Measured properties

formula, source, unit cell volume [Å³]
"BaAl2Si2 (Pnma, Z = 4, 298 K, diffraction)", measured, 463.3
"Tl2B2Se7 (C2/c, Z = 4, diffraction)", measured, 1119
"SnMg2 (cubic, Fm-3m, 12 atoms per cell)", measured, 311.5
"CeB2Rh3 (P6/mmm, Z = 1, diffraction)", measured, 79.81
"FeGe (P6/mmm, Z = 3)", measured, 87.86
"Nd2Ru2O7 (cubic pyrochlore, Fd-3m, 88 atoms per cell, powder XRD)", measured, 1105
"CaCO3 (calcite, R-3c, hexagonal axes, Z = 6, single crystal, single-crystal synchrotron XRD)", measured, 368.2
"KCa10V7O28 (R3c, hexagonal axes, Z = 6, 298 K, diffraction)", measured, 3866
"Y4MnGa6Ge6 (Im-3m, 34 atoms per cell, 100 K, diffraction)", measured, 624.6
"MgFe2O4 (spinel, Fd-3m, Z = 8, quenched from 850 C)", measured, 586.8
"Mn3Ge (Pm-3m, 4 atoms per cell, powder, X-ray Rietveld refinement)", measured, 54.95
"LiH5C4O6 (P21, 32 atoms per cell, 120 K, diffraction)", measured, 299.5
"C14H16NiO2P2Se4 (P-1, 39 atoms per cell, 125 K, diffraction)", measured, 480.3
"C11H10O2 (P-1, Z = 2, 293 K, diffraction)", measured, 442.7
"ZnSiO3 (ilmenite, R-3, hexagonal axes, Z = 6)", measured, 268.4
"Ga7Te10 (R32, hexagonal axes, 102 atoms per cell, diffraction)", measured, 3172
"CaCuO2 (tetragonal, P4/mmm, Z = 1)", measured, 46.84
"InVO4 (Cmcm, Z = 4, powder XRD)", measured, 319.7
"NiTiO3 (ilmenite, R-3, hexagonal axes, Z = 6, 298 K)", measured, 302.2
"AgH8C5S2O2F3 (Pca21, 84 atoms per cell, 293 K, diffraction)", measured, 1017
"LiF (griceite (halite type), Fm-3m, 8 atoms per cell)", measured, 65.42
"NdN (Fm-3m, 8 atoms per cell, diffraction)", measured, 137.5
"Rh (fcc, Fm-3m, 4 atoms per cell, 293 K)", measured, 54.7
"Pt2Sn3 (P63/mmc, Z = 2)", measured, 210.6